crystal, space group, system, method, remark, result, experimental value
orthorhombic PbCrO₄B(101), "Pnma, No. 62", "terminated by O over B, Pb, 2 O, Pb and O, from the bulk band edges", HSE06 hybrid DFT, -, surface ionization energy 6.56 eV, -
V2B3 on InGaAs2(110), -, -, r2SCAN meta-GGA, -, interface energy 1.72 J/m², -
monoclinic InCu₂, "C2/c, No. 15", -, MS0, -, formation energy 0.04 eV/atom, "InCu2 (η, P63/mmc): formation enthalpy -24 kJ/mol, or -0.0829 eV/atom"
triclinic IrPd₈Se₁₅, "P1, No. 1", -, r2SCAN+rVV10, -, density 7.82 g/cm³; energy above competing phases 128 meV/atom; cohesive energy 3.71 eV/atom; states at Fermi level 0.43 per eV per atom, -
Mg3Nb2O8, Cmce, electrons, r2SCAN+SOC, -, Seebeck coefficient at 300 K (doping 1e+18 per cm³) -676 μV/K; Seebeck coefficient at 300 K (doping 1e+19 per cm³) -478 μV/K; Seebeck coefficient at 300 K (doping 1e+20 per cm³) -282 μV/K; Seebeck coefficient at 300 K (doping 1e+21 per cm³) -107 μV/K, -
tetragonal ZrFeO₄, "P4/mmm, No. 123", -, r2SCAN+U, -, density 5.63 g/cm³; energy above competing phases 328 meV/atom; states at Fermi level 0.62 per eV per atom, -
monoclinic IrRh₅, "C2/m, No. 12", 193Ir Mössbauer parameters, r2SCAN meta-GGA, -, isomer shift against Ir metal (Ir) 0.74 mm/s, -
hexagonal LiBrO₄·3H₂O, "P6₃mc, No. 186", holes, HSE06+SOC, -, Seebeck coefficient at 300 K (doping 1e+18 per cm³) 730 μV/K; Seebeck coefficient at 300 K (doping 1e+19 per cm³) 532 μV/K; Seebeck coefficient at 300 K (doping 1e+20 per cm³) 333 μV/K; Seebeck coefficient at 300 K (doping 1e+21 per cm³) 131 μV/K, -
α-Ge₃N₄, -, "V_Ge×, Wyckoff position 6c at (0.08, 0.51, 0), Ge-rich limit", r2SCAN meta-GGA, -, change of net moment 0.0 μB, -
La6Ru2Zn, C2/m, -, r2SCAN meta-GGA, -, field gradient Vzz (Ru) 15.4 ×10²¹ V/m²; field gradient's asymmetry (Ru) 0.15; quadrupole coupling size (Ru) 171 MHz; highest NQR line (Ru) 51.1 MHz; field gradient Vzz (Zn) 1.52 ×10²¹ V/m²; field gradient's asymmetry (Zn) 0.68, -
orthorhombic Pd₃Rb₂S₄, "Fddd, No. 70", at T = 300 K, r2SCAN meta-GGA, -, lattice thermal conductivity (a) 2.9 W/(m K); lattice thermal conductivity (b) 2.8 W/(m K); lattice thermal conductivity (c) 0.31 W/(m K), -
α-Si3N4, P31c, "Ti on Si's site, site 6c at 0.08 0.51 0", r2SCAN with HSE06 band edges, -, transition level above valence band (0/-1) 4.17 eV; transition level below conduction band (0/-1) 1.97 eV; transition level above valence band (-1/-2) 5.62 eV; transition level below conduction band (-1/-2) 0.52 eV, -
hexagonal ZnVMg₁₄, "P6̄m2, No. 187", -, r2SCAN meta-GGA, "metallic, and in good metals electrons carry most of the heat", bulk over shear modulus 1.56; longitudinal sound speed 6.04 km/s; transverse sound speed 3.55 km/s; mean sound speed 3.94 km/s; Debye temperature 423 K; minimum lattice thermal conductivity 0.95 W/(m K), -
rosiaite-type CaSb₂O₆, -, -, GGA-PBEsol, -, lowest optical phonon at the zone centre (negative if imaginary) 133.4 cm⁻¹; mean lattice thermal conductivity at 300 K 10.49 W/(m K); lattice thermal conductivity across the c axis at 300 K 13.27 W/(m K); lattice thermal conductivity along the c axis at 300 K 4.940 W/(m K); mean lattice thermal conductivity at 300 K with a single isotope of each element 10.60 W/(m K), -
tetragonal Al₂CaSi₂, "I4/mmm, No. 139", -, r2SCAN meta-GGA, -, volume 18.9 Å³/atom, Al2CaSi2 (P-3m1): volume 21.11 Å³/atom (diffraction)
orthorhombic Cu₂LiKCl₄(001), "I222, No. 23", 8.0-Å-thick slab, HISS, -, surface ionization energy 6.98 eV, -
tetragonal Al₅Mn₂Y, "I4/mmm, No. 139", -, HSE06 hybrid DFT, -, density of states within about 0.4 eV of the Fermi level 0.308 states/eV per atom; spin polarisation near the Fermi level -30.72 %; largest spin moment on one atom 3.747 μB, -
Ca3Ga3TaSi2O14, P321, -, r2SCAN meta-GGA, -, density 4.63 g/cm³; energy above competing phases 4 meV/atom; cohesive energy 6.03 eV/atom, "density 4.63 g/cm³ (langasite type, single crystal, 298 K)"
rhombohedral CdHg₄SeTe₄, "R3m, No. 160", -, PET-OMat-S+D3(BJ) (machine-learned potential), -, lowest optical phonon at the zone centre (negative if imaginary) 15.06 cm⁻¹, -
Be2SeS, P-4m2, electrons, HSE06+SOC, -, "highest power factor over relaxation time (with a coefficient of at least 100 microvolt per K, 300 K) 2.5 ×10¹⁰ W/(m K² s); highest power factor over relaxation time (with a coefficient of at least 100 microvolt per K, 600 K) 11 ×10¹⁰ W/(m K² s); highest power factor over relaxation time (with a coefficient of at least 100 microvolt per K, 900 K) 26 ×10¹⁰ W/(m K² s)", -
tetragonal AuNa₅Cl₄, "I4/mmm, No. 139", -, r2SCAN+rVV10, -, formation energy -1.70 eV/atom, -
kravtsovite (Ag₂PdS), -, electron transport, HSE06+SOC, -, highest power factor over relaxation time (300 K) 1.2 ×10¹⁰ W/(m K² s); highest power factor over relaxation time (600 K) 3.8 ×10¹⁰ W/(m K² s); highest power factor over relaxation time (900 K) 7.4 ×10¹⁰ W/(m K² s), -
Y2CoSn6, Cmmm, -, r2SCAN meta-GGA, -, mean interband ε2 from 800 to 2500 nm 29, -
monoclinic WCoLaNaO₆, "P2₁, No. 4", -, r2SCAN+U, -, bulk modulus 139 GPa, -
monoclinic Ti₆C₃O₂, "C2/m, No. 12", -, r2SCAN meta-GGA, -, lattice constant a 5.264 Å; lattice constant b 9.108 Å; lattice constant c 5.248 Å; density 4.976 g/cm³; mean distance to the nearest neighbour 2.076 Å; β of the conventional cell 109.5 °, -
monoclinic InMgCuTe₃, "Cm, No. 8", Sn_In, HSE06 hybrid DFT, -, transition level above valence band (+1/0) 0.87 eV; transition level below conduction band (+1/0) 0.55 eV; transition level above valence band (0/-1) 1.14 eV; transition level below conduction band (0/-1) 0.28 eV, -
tetragonal SnMgAg₂Te₄, "I4̄2m, No. 121", -, HSE06+SOC, -, "undoped Seebeck coefficient (a, 600 K) -303 μV/K; undoped Seebeck coefficient (a, 900 K) -175 μV/K; undoped Seebeck coefficient (c, 600 K) -274 μV/K; undoped Seebeck coefficient (c, 900 K) -81 μV/K", -
orthorhombic SnNiY, "Pnma, No. 62", -, r2SCAN meta-GGA, -, permittivity at 633 nm (ε1) 1.6; permittivity at 633 nm (ε2) 15, -
GeTe₁₋ₓSeₓ (x = 0.067), "R3m, No. 160", substitutionally disordered alloy, HSE06 hybrid DFT, -, theoretical band gap 0.74 eV, -
Ba(110) on BaF2(111) (fluorite structure), -, -, r2SCAN+rVV10, this method failed a lab check: a work of adhesion's change between two substrates, work of separation 0.45 J/m²; work of adhesion (at most twice the metal's surface energy) 0.45 J/m²; contact angle 83 degrees, -
hexagonal Ga₃Cu₂Ca, "P6/mmm, No. 191", -, r2SCAN meta-GGA, -, interband ε2 (3 eV) 13; interband ε2 (5 eV) 8.7, -
I4/mcm Mo₅Si₃(110)/P2₁/c NdCuS₂(001), -, -, r2SCAN+rVV10, this method failed a lab check: work of separation, work of separation 1.98 J/m², -